layered perovskite KLaO4Ti
functional: DFT (r2SCAN)
volume: 14.2 Å³/atom
expt.: volume = 14.20 Å³/atom (298 K, diffraction)

La3NTl (Pm-3m, No. 221)
functional: DFT-PBEsol
energy of formation: -0.89 eV/atom

C2SiTi (P3m1, No. 156), -1% uniaxial deformation along [0001]
functional: GLLB-SC
hole mass (harmonic mean over directions): 0.520 m_e

As2SrZn2 (P-3m1, No. 164)
functional: DFT (r2SCAN)
energy of formation: -0.81 eV/atom

NiPbTh (F-43m, No. 216)
functional: DFT (r2SCAN)
density: 11.37 g/cm³
energy above competing phases: -102 meV/atom
cohesive energy: 5.04 eV/atom

AgHoSe2 (I41/amd, No. 141)
functional: MACE-MPA-0 (machine-learned potential)
lowest optical phonon at the zone centre (negative if imaginary): -25.64 cm⁻¹

MgTiB4 (P6/mmm)
functional: DFT (r2SCAN)
phonon-limited resistivity at 300 K along the best direction in r2SCAN: 6.25 μΩ cm
ratio of the highest to the lowest resistivity by direction in r2SCAN: 1.15
phonon-limited resistivity at 77 K by Ziman's formula in r2SCAN: 0.16 μΩ cm
rise of the phonon-limited resistivity with temperature at 300 K: 0.59 % per K
Drude lifetime of the electrons at 300 K in r2SCAN: 35.6 fs
plasma energy in r2SCAN: 4.48 eV

Be2IrZn (Fm-3m, No. 225)
functional: DFT (r2SCAN)
density: 10.60 g/cm³
cohesive energy: 4.38 eV/atom
states at Fermi level: 0.29 per eV per atom

MoO6PbSr2 (R3, No. 146)
functional: DFT (r2SCAN)
density: 6.22 g/cm³
cohesive energy: 5.36 eV/atom

Gd2BiO2 (I4/mmm)
functional: DFT (r2SCAN)
volume: 20.8 Å³/atom

Fe3CoB2 (Fmm2)
functional: DFT (r2SCAN)
largest atomic moment: 2.56 μB
magnetisation: 1.81 T
size of the spin polarisation at Fermi level: 60 %
lead of parallel spins over the best other order: 132 meV per magnetic atom

CdPb3Te4 (R-3m, No. 166)
functional: DFT-PBEsol
remark: without LO-TO splitting
top optical phonon: 119 cm-1